Computed values

GaB$_3$N$_4$ (space group Imm2), 3 GPa
functional: r²SCAN+rVV10
computed minimum direct energy gap: 2.438 eV

Zn$_3$Cs$_2$Se$_4$ (space group Ibam)
functional: r²SCAN+rVV10
magnetization M: 0.0 Bohr magnetons per atom

BiKSe$_2$ (space group R$\bar{3}$m)
functional: a Pourbaix diagram (r²SCAN+rVV10, with tabulated energies of ions and oxides)
peak proportion of atoms other than oxygen and hydrogen passing into solution or the gas phase in the −0.7 to 0.7 V window at pH 7: 75 %
volume of O-bearing solid corrosion products normalised to the parent volume where the parent is least stable in the −0.7 to 0.7 V window at pH 7: 0.0
maximum Pourbaix decomposition energy at pH 7 from −0.7 to 0.7 V: 0.62 eV/atom

NaSbBr$_6$ (space group R$\bar{3}$)
functional: DFT-r2SCAN
mean atomic volume: 32 Å^3/atom

Hg2P2Se6 (space group P-31c)
functional: r²SCAN+rVV10
magnetization M: 0.0 Bohr magnetons per atom

zinc silicon arsenide (space group P$\bar{4}$2c)
functional: DFT-r2SCAN
CBM effective mass: 0.19 m0

HgPb$_2$F$_6$ (space group P$\bar{6}$2m)
functional: r²SCAN+rVV10
magnetization M: 0.0 Bohr magnetons per atom

CuNi (space group P$\bar{6}$m2), (11$\bar{2}$0) surface plane, d$_{slab}$ = 8.6 Å
functional: PET-OMat-S (machine-learned potential)
E$_{surf}$: 2.1 J/m^2

LiSmSe₂ (space group I4₁/amd, tetragonal)
functional: DFT-PBE
mass per unit volume: 5.30 g cm⁻³
ΔE vs. competing phases: 14 meV per atom

fluorite cadmium fluoride (space group Fm$\bar{3}$m), +0.75% biaxial strain parallel to (001)
functional: DFT-PBE
mean atomic volume: 14 Å^3/atom
measured: unstrained CdF2 (Fm-3m): volume = 13.03 Å³/atom (diffraction)

Zn$_2$CaAsSb (space group P3m1)
functional: DFT-PBEsol
cell length a: 4.270 Å
c lattice constant: 7.150 Å
mass per unit volume: 5.406 g cm⁻³
mean nearest-neighbour (NN) spacing: 2.670 Å
shortest interatomic distance: 2.572 Å

yttrium oxytungstate (space group C2/c)
functional: r²SCAN+rVV10
mean atomic volume: 13 Å^3/atom
measured: Y2WO6 (P212121): volume = 13.01 Å³/atom (diffraction)